We ran DFT (r2SCAN) on Na₃MnCr₃S₈ (space group R3̄m) and found that its mean electron mass is 0.61 m_e. When Ho₂CdS₄ (space group Fd3̄m) is calculated with r²SCAN+rVV10, the mean Bader charge (Ho) is 1.97 e, the mean Bader charge (Cd) is 1.01 e and the mean Bader charge (S) is -1.24 e. We ran rev-vdW-DF2 on PF3 (space group Ama2) (at 8 GPa) and found that its mean electron mass is 2.08 m_e. We ran hybrid DFT (HSE06) on GaAsO3 (space group Pcca) and found that its computed band gap is 3.25 eV. We ran DFT (r2SCAN) on CaPd₄In (space group F4̄3m) and found that its mean Bader charge (Ca) is 1.39 e, its mean Bader charge (Pd) is -0.46 e and its mean Bader charge (In) is 0.46 e. When CrMn4Co3 (space group P4/mmm) is calculated with DFT (r2SCAN), the mean interband ε2 from 800 to 2500 nm is 37. We ran r²SCAN+rVV10 on RbBiHg₂Br₈ (space group P1̄) and found that its energy above hull is 47 meV/atom, its cohesive energy is 2.24 eV/atom, its density is 5.34 g/cm³ and its formation energy with spin-orbit coupling is -0.814 eV/atom. When LiFeGeO₄ (space group Imma) is calculated with r²SCAN+U, the distance to the next valence band of its spin is 0.18 eV. When K2NiF4-type Ba₂ZrO₄ (300 K) is calculated with DFT (r2SCAN), the cubic forces at classical thermal displacements percent of harmonic is 16, the four phonon percent of heat carrying phonons scattering is 17 and the tunnelling percent of conductivity is 8. We ran PET-OMat-S (machine-learned potential) on UCoGa₅ (space group P4/mmm) (uniaxially strained by +1% along [001]) and found that its volume is 17.4 Å³/atom. When unstrained UCoGa5 (P4/mmm) is measured, the volume is 17.21 Å³/atom (diffraction). When Co5B2As (space group I4/mcm) is calculated with DFT (r2SCAN), the bulk modulus is 220 GPa. We ran hybrid DFT (HSE06) on antisite Te on the Ag sublattice in Ag₆W₃O₈(TeO₃)₄ (space group C2/c) (frac. coords [0.11, 0.15, 0.7], Wyckoff symbol 8f) and found that its transition level above valence band (+3/+1) is 1.68 eV, its transition level below conduction band (+3/+1) is 2.21 eV, its transition level above valence band (+1/-1) is 2.05 eV and its transition level below conduction band (+1/-1) is 1.84 eV. When TbCuS₂ (space group P2₁/c) is calculated with DFT (r2SCAN) (remark: 4f moments left out), the net moment is 0.00 μB/atom. We ran HSE06 + SOC on antiperovskite Sr₃SnO and found that its undoped Seebeck coefficient (300 K) is -8 μV/K, its undoped Seebeck coefficient (600 K) is -4 μV/K and its undoped Seebeck coefficient (900 K) is 3 μV/K. We ran r²SCAN+U shifted to the HSE06 gap on Rb₂FeO₄ (space group Pnma) and found that its onset of direct absorption at 1 per μm is 3.57 eV, its computed onset above band gap is 0.00 eV, its onset of direct absorption at 10 per μm is 3.70 eV, its direct absorption at 589 nm is 0.00 per μm and its efficiency of an ideal solar cell 0.5 μm thick by direct absorption is 1.0 %. When cyanospinel K₂Cd(CN)₄ is calculated with RPBE, the isotropic shear modulus is 3.52 GPa, the isotropic Young's modulus is 9.65 GPa, the isotropic Poisson's ratio is 0.371, the elastic constant C11 is 17.7 GPa, the elastic constant C12 is 9.9 GPa and the elastic constant C13 is 9.9 GPa. When Ni6O7 (space group P-1) is calculated with r²SCAN+U, the mean phonon frequency (Ni) is 250 cm-1 and the mean phonon frequency (O) is 432 cm-1. When a CIF₃(025) slab (space group Cmce) is calculated with r²SCAN+rVV10, the surface energy is 0.11 J/m2. We ran hybrid DFT (HSE06) on a Rh₂Co₃Ni(112̄0) slab (space group P3m1) (slab thickness = 7.7 Å) (remark: doubtful) and found that its work function is 4.38 eV. When CrV₂Te₃Se (space group Cm) is calculated with DFT (r2SCAN), the states at the Fermi level is 0.24 per eV per atom. When BaSrAsBr (space group R3m) is calculated with r²SCAN+D3(BJ)-ATM, the mean electronic relative permittivity is 5.290 and the long-wavelength refractive index (mean over directions) is 2.300. When Mo₂NCl₈ (space group P2/c) is calculated with r²SCAN+U+rVV10, the energy above hull is 199 meV/atom and the density is 2.97 g/cm³. We ran DFT (r2SCAN) on LiYb4AuO8 (space group Cmmm) and found that its energy of formation is -2.70 eV/atom. We ran DFT (r2SCAN) on Zn2GeSiN4 (space group P21) and found that its energy above hull is 6 meV/atom, its cohesive energy is 4.48 eV/atom and its density is 5.53 g/cm³.